Q: What does r2SCAN give for BaAgCd2F8 in No. 2?
A: The energy above the convex hull is 66 meV per atom, the cohesive energy per atom is 3.74 eV atom⁻¹ and the ρ is 5.59 g/cm^3.

Q: What does r2SCAN+rVV10 give for Mg3Cd2O4(OH)2 in No. 164?
A: The mean atomic volume is 10.0 Å³ per atom.

Q: What does PBEsol+SOC give for SrCoCuZn in R3m?
A: The net magnetization is 0.15 Bohr magnetons per atom.

Q: What does r2SCAN+rVV10 give for SrCoZnP in No. 129?
A: The modulus of elasticity in shear is 18.4 GPa, the Young modulus is 50.0 GPa, the Poisson's ratio ν is 0.36, the ρ is 5.11 g/cm^3, the bulk modulus (K) is 58.6 GPa and the elastic anisotropy (universal index) is 6.9.

Task: estimate the HSE06 result for MoNCl3 in No. 2.
Answer: calculated VBM–CBM gap 2.69 eV

Task: estimate the r2SCAN result for Sr2Cu6Zn3 in No. 167.
Answer: DOS(EF) 0.43 per eV per atom

Task: estimate the HSE06 result for the (100) face of BaPt2S3 in No. 92 (Pt-terminated, with S beneath, from the bulk band edges).
Answer: surface EA 2.85 eV

Q: What does r2SCAN+U+rVV10 give for RbNaCuBr4 in No. 2?
A: The Rb 4p PDOS per atom integrated over occupied states is 6.0, the occupied Rb 4p band centre relative to the VBM is -9.40 eV, the Cu 3d PDOS per atom integrated over occupied states is 9.5, the occupied Cu 3d band centre relative to the VBM is -3.22 eV, the Br 4p PDOS per atom integrated over occupied states is 5.6 and the occupied Br 4p band centre relative to the VBM is -1.34 eV.

Task: estimate the r2SCAN result for SrMg2Al2N4 in No. 8 (T/K = 600).
Answer: lattice thermal conductivity along the a axis within a single 100 nm grain 3.8 W/(m·K), lattice thermal conductivity along the b axis within a single 100 nm grain 7.1 W/(m·K) and lattice thermal conductivity κL of an individual 100 nm crystallite along the c axis 3.7 W/(m·K)

Task: estimate the r2SCAN result for Ba2AsN3 in Cmcm.
Answer: ρ 5.76 g/cm^3, energy relative to the most stable decomposition products 212 meV per atom and cohesive energy per atom 4.12 eV atom⁻¹

Task: estimate the r2SCAN+rVV10 result for HfSe2 on WS2.
Answer: interlayer adhesion energy 15.8 meV Å⁻², vertical distance between the layers 3.40 Å and dipole-induced potential step at the interface 0.0280 eV

Q: What does SG4 give for the (110) surface of ZrPtIn in F-43m (11.2 Å film)?
A: The calculated VBM–CBM gap is 0.00 eV.

Task: estimate the HLE17 result for a neutral O vacancy (site 1 of 3) in K2SrTa2O7 in I4/mmm (24-atom cell) (remark: doubtful: the moment doesn't fit the electron count, so bands are partly filled on this k-mesh).
Answer: total spin moment per cell 1.25 Bohr magnetons and largest local magnetic moment (spin contribution) 0.141 Bohr magnetons

Q: What does r2SCAN give for Zr3PdPt2In2Al in Amm2?
A: The mean atoms-in-molecules (AIM) charge on Zr is 1.70 e, the mean atoms-in-molecules (AIM) charge on Pd is -1.92 e, the mean atoms-in-molecules (AIM) charge on Pt is -2.35 e, the mean atoms-in-molecules (AIM) charge on In is -0.02 e and the mean atoms-in-molecules (AIM) charge on Al is 1.57 e.

Task: estimate the PET-MAD-S 1.6 (machine-learned potential) result for Pb4SnS4Se in No. 166 (ε_biax = -1% in the (0001) plane).
Answer: minimum optical phonon frequency ω_min at the Γ point (imaginary modes negative) 23.47 1/cm

Task: estimate the r2SCAN + SOC result for Zr3FeN in Cmcm.
Answer: Fe orbital moment for magnetization along the c axis 0.043 Bohr magnetons and μ_orb of Fe (spins ∥ b) 0.046 Bohr magnetons

Q: What does r2SCAN give for Nb3Mo2 in No. 139?
A: The minimum niobium–molybdenum bond distance d_min is 2.76 Å.

Task: estimate the r2SCAN result for the (100) face of pyrite FeS2 (S-terminated, with Fe beneath).
Answer: filled surface-state position with respect to the VB maximum 0.15 eV and direction-averaged surface stress (tensile positive) 0.4 N/m

Q: What does r2SCAN+D3(BJ)-ATM give for CGa4Cl6O in No. 160 (at a pressure of 1 GPa)?
A: The calculated minimum vertical band gap is 3.034 eV.

Q: What does MS2 give for UAl3 in Pm-3m?
A: The ΔHf is -0.10 eV atom⁻¹.
Experiment gives it a formation enthalpy of -105 kJ/mol (at 293 K, by solution calorimetry).

Q: What does r2SCAN give for Hf3TiPt2N in No. 71?
A: The mean atomic volume is 17.1 Å³ per atom.

Task: estimate the r2SCAN+D4 result for ZrCl2 in No. 194.
Answer: net magnetization 0.00 Bohr magnetons per atom

Task: estimate the r2SCAN result for HfFe6Zn6 in No. 71.
Answer: Hf 5d PDOS per atom integrated over occupied states 3.4, Hf 5d-band center vs. EF (occupied states) -2.22 eV, Fe 3d PDOS per atom integrated over occupied states 6.9, Fe 3d-band center vs. EF (occupied states) -2.38 eV, Zn 3d PDOS per atom integrated over occupied states 10 and Zn 3d-band center vs. EF (occupied states) -7.36 eV

Task: estimate the r2SCAN result for a Br interstitial in glassy Zr2Al2O7 (avg. over sites) (remark: the same calculation in HSE06 failed its lab check; a learned potential made the glass).
Answer: (0/+1) donor level above the valence band 1.32 eV, (-1/0) acceptor level above the valence band 0.87 eV and (-1/+1) transition level above the valence band 1.10 eV